Calculated properties

## intermetallic VCoCuAl in F4̄3m
DFT (r2SCAN) results
position of the reflectivity dip: 630 nm
reflectivity at the dip: 46 %

## intermetallic YSc₅Rh₄ in P4/mmm
DFT (r2SCAN) results
spectral width of the hyperbolic regime: 0.00 eV
mean imaginary part of the interband dielectric function from 800 to 2500 nm: 43

## Pm3̄n V₃Sn(110)/F4̄3m AlSb(110)
r²SCAN+rVV10 results
minimum interfacial distance: 2.46 Å
interface dipole potential: -0.48 eV

## RbGeIO₆ in P312
r²SCAN+rVV10 results
E_form: -1.2 eV atom⁻¹

## Hf2Ru5B2Sb in P4/mbm
DFT (r2SCAN) results
absolute value of eQV_zz/h at the boron nucleus: 0.151 MHz
highest B NQR frequency: 0.086 MHz
principal EFG component V_zz at the Sb site: 14.8 ×10²¹ V/m²
η_Q(Sb): 0.00
absolute value of eQV_zz/h at the antimony nucleus: 194 MHz
highest Sb NQR frequency: 58.2 MHz

## osmium in P6₃/mmc
revPBE+D3 results
G_iso: 288 GPa
polycrystalline elastic modulus E: 706 GPa
ν_iso: 0.226
second-order elastic constant C11: 800 GPa
second-order elastic constant C12: 237 GPa
second-order elastic constant C13: 226 GPa
expt.: shear modulus 275.2 GPa (single crystal, Hill average of measured single-crystal constants), Young's modulus 620 GPa (hexagonal, 298 K), Poisson's ratio 0.25 (hcp, 298 K, annealed), C11 749.5 GPa (single crystal, 300 K), C12 229.9 GPa (single crystal, 300 K), C13 217.8 GPa (single crystal, 300 K)

## SrRu₂Ga₂B (strontium ruthenium gallium boride) in P4/mmm
DFT (r2SCAN) results
compression modulus: 118 GPa

## Np2Tc3Si4 in P21/c
DFT (r2SCAN) results
DOS at E_F with SOC: 0.62 per eV per atom

## MgVP4O12 in C2/c, (100) surface
r²SCAN+U results
surface energy γ: 0.9 J m⁻²

## Hg₂SnSiP₄ in I4̄
DFT (r2SCAN) results
lattice contribution to the thermal conductivity along a at 300 K (Boltzmann transport, r2SCAN functional): 1.95 W m-1 K-1
lattice thermal conductivity along the b axis at 300 K (BTE, r2SCAN): 1.95 W m-1 K-1
c-axis lattice thermal conductivity at 300 K from the Boltzmann transport equation with r2SCAN: 1.72 W m-1 K-1
Λ_50 at 300 K (phonon BTE, r2SCAN): 78.8 nm
r2SCAN-BTE orientationally averaged lattice thermal conductivity at 300 K in the isotopically pure limit: 1.90 W m-1 K-1
r2SCAN BTE 4ph share of heat-carrying phonon scattering at T = 300 K: 27.8 %

## SrTb2O4 in Pnma
Boltzmann equation in the hybrid HSE06 results
fraction of the lattice thermal conductivity due to wave-like tunneling at 300 K with the HSE06 hybrid functional: 13.08 %
lattice thermal conductivity anisotropy ratio κ_max/κ_min at 300 K (BTE, HSE06): 2.69
κ_L along the lowest-κ direction at 300 K (HSE06, BTE): 2.18 W m-1 K-1
average frequency-normalised phonon broadening at 300 K at the HSE06 level: 3.3 %
average κ_L at 300 K (HSE06, BTE): 3.44 W m-1 K-1

## HfSnS₃ (hafnium tin sulfide) in Pnma, tin antisite on the sulfur site, on the 4c site with fractional coordinates (0.17, 0.25, 0.49)
r²SCAN+rVV10 with HSE06 band edges results
remark: further charges may be stable
zero-phonon line for hole capture in charge state +1: 0.85 eV
relaxation energy E_rel (hole capture, initial charge +1): 0.44 eV
⟨ħω⟩ (h⁺ capture, initial q = +1): 20 meV
lower-bound Huang-Rhys factor for capture of a hole by the defect with charge +1: 22.4
classical energy barrier for hole capture by multiphonon emission at charge +1: 0.09 eV
vertical emission energy for radiative hole capture by the +1 state: 0.40 eV

## calcium hafnium sulfide in Pnma, at 300 kelvin
DFT (r2SCAN) results
lattice thermal conductivity along the a axis within a single 100 nm grain: 1.8 W m-1 K-1
grain-interior phonon thermal conductivity parallel to b at 100 nm grain size: 1.8 W m-1 K-1
c-axis κ_ph within one 100 nm crystallite: 1.6 W m-1 K-1

## La₄GaSb (lanthanum gallium antimonide) in C2/c
DFT (r2SCAN) results
cell volume per atom: 32 Å^3/atom

## P6₃mc CdS(101̄0)/Fd3̄m Ge(111)
r²SCAN+rVV10 results
work of separation: 1.25 J m⁻²
minimum interfacial distance: 2.38 Å
interface dipole potential: -0.15 eV

## B20 cobalt monosilicide in P2₁3
HSE06+D3 results
E_form: -0.5 eV atom⁻¹
expt.: formation enthalpy -0.52 eV/atom (298 K)